| Compound | Symmetry | System | Theory | Remark | Result | measured |
|---|---|---|---|---|---|---|
| Fr3KPt2BiSb3 | Pm | (101) surface | r2SCAN+rVV10 | may be polar | specific surface energy 0.34 J/m^2 | - |
| triclinic Hf₅ZrTi₂N₄ | P1 | neutral Hf-on-Ti antisite, 36-atom cell | DFT-r2SCAN | - | mean density of states in a window of roughly ±0.4 eV centred on EF 0.417 states/eV per atom | - |
| skutterudite RhSb₃ | - | - | r2SCAN, Reuss's bound at 300 K | - | incompressibility 94 GPa | bulk modulus = 95 GPa (skutterudite, powder, 298 K, Birch fit below 10 GPa, B0' fixed at 6, high-pressure XRD) |
| orthorhombic NiS₂ | Pnnm | double counting: fixed, bands: r2scan, kelvin: 600 | r2SCAN+DMFT at 600 K with a fixed double counting | - | minimum of the magnetic-ion character at the VBM and at the CBM (DMFT, 0 if gapless or if the gap is set by a wide band) 0.00 % | - |
| monoclinic Ba₃U₄O₁₂ | C2/m | - | r2SCAN+U | - | distance to the convex hull 46 meV/atom; D_calc 7.70 g/cm³ | - |
| orthorhombic Fe₅Pt | Cmmm | - | DFT-r2SCAN | - | interband ε2 at 0.5 eV 55; interband ε2 at 0.75 eV 37; interband ε2 at 1 eV 27; interband ε2 at 1.25 eV 25; interband ε2 at 1.5 eV 23; interband ε2 at 2 eV 19 | - |
| monoclinic CuPd₃O₈ | C2/m | - | r2SCAN+rVV10 | - | effective electron mass at 8° to the c direction 1.8 m0; electron effective mass along b 4.0 m0; electron mass in a direction 8° away from the perpendicular to the b–c plane 6.4 m0 | - |
| orthorhombic Rb₃Ti₃O(PO₄)₃(P₂O₇) | Pca2₁ | - | rev-vdW-DF2 | - | calculated minimum direct energy gap 2.73 eV | band gap = 3.54 eV (orthorhombic, UV-Vis diffuse reflectance) |
| tetragonal NaInSnS₄ | I-4 | Sn-on-In antisite | r2SCAN+rVV10 with HSE06 band edges | - | number of singly occupied orbitals in the +1 charge state 0.00; number of singly occupied orbitals in the 0 charge state 1; number of singly occupied orbitals in the -1 charge state 0.00 | - |
| MnIr3Al2 | P-3m1 | - | DFT-HSE06 | - | mean density of states in a window of roughly ±0.2 eV centred on EF 0.178 states/eV per atom; spin polarization near the Fermi level 38.87 %; maximum atom-resolved spin moment 4.059 μB | - |
| tetragonal EuRh₂P₂(103) | I4/mmm | Rh-terminated, with P beneath | DFT-r2SCAN | - | WF 3.52 eV | - |
| Na2ZnCl4 | Pnma | - | DFT-r2SCAN | - | stiffness coefficient c44 9.7 GPa; stiffness coefficient c55 9.8 GPa; stiffness coefficient c66 7.6 GPa | - |
| triclinic C₉H₉CuNO₂S | P-1 | - | r2SCAN+rVV10 | - | B/G ratio 2.57; longitudinal wave velocity 3.30 km s⁻¹; transverse sound velocity 1.67 km s⁻¹; Debye-averaged speed of sound 1.87 km s⁻¹; Debye temperature 262 K; minimum phonon thermal conductivity 0.82 W/m·K | - |
| SrAg5In | I-4m2 | (100) surface, 7.2 Å film | vdW-DF-C09 | - | WF 3.85 eV | - |
| tetragonal Co₂In₂O₇ | I4₁/amd | - | r2SCAN+U | - | valence-band separation Ev1 − Ev2 within the VBM spin channel 0.07 eV | - |
| P21/m HfSe3(001) on P-4m2 Si3Ge(112) [diamond structure (110)] | - | - | r2SCAN+rVV10 | - | ideal work of separation 1.62 J/m^2; minimum interfacial distance 2.23 angstrom; dipole potential step across the interface 0.11 eV | - |
| Co7Pt | Fm-3m | +1% biaxial strain in the (001) plane | DFT-r2SCAN | doubtful | energy relative to the unstrained structure 1.278 meV/atom | - |
| LiAsSe2 | Cc | As on Se's site, site 4a at 0.26 0.29 0.28, in the growth that favours it most | r2SCAN with HSE06 band edges | - | ΔHf (EF = E_VBM + Eg/2) 0.76 eV | - |
| tetragonal AuCl | I4₁/amd | - | r2SCAN+rVV10 | - | pressure coefficient of the highest-frequency mode 8.7 cm-1/GPa; mode Grüneisen parameter γ(ω_max) 0.60; minimum mode Grüneisen parameter γ_min (ω ≥ 50 cm-1) -2.3; volumetric elastic modulus 23 GPa | - |
| palmierite-type Ba₃P₂O₈ | - | - | TASK | - | average electron effective mass 1.14 m0 | - |
| monoclinic Ir₂Ni₈Zn | C2/m | Ag atom occupying an Ir lattice site, 1 in 6 | r2SCAN+rVV10 | - | mean density of states in a window of roughly ±0.4 eV centred on EF 1.017 states/eV per atom; spin polarization near the Fermi level -49.74 %; total spin magnetic moment of the cell 18.07 μB; maximum atom-resolved spin moment 0.743 μB | - |
| tetragonal HgSnAs₂ | I-42d | - | r2SCAN+rVV10 | - | shortest Sn–As distance 2.62 angstrom; shortest Hg–As distance 2.64 angstrom | - |
| CuAlTe2 | I-42d | Si on Al's site, in the growth that favours it most | r2SCAN+rVV10 with HSE06 band edges | - | formation energy at the VBM for charge state +1 -0.04 eV; formation energy at the VBM for charge state 0 1.19 eV; formation energy at the VBM for charge state -1 2.45 eV; formation energy at the VBM for charge state -2 4.80 eV; formation energy at the VBM for charge state -3 7.32 eV | - |
| Ca2PbBr6 | - | neutral Ca vacancy in a sheet, 27-atom cell | r2SCAN+rVV10 | - | ionization potential (IP) 7.30 eV | - |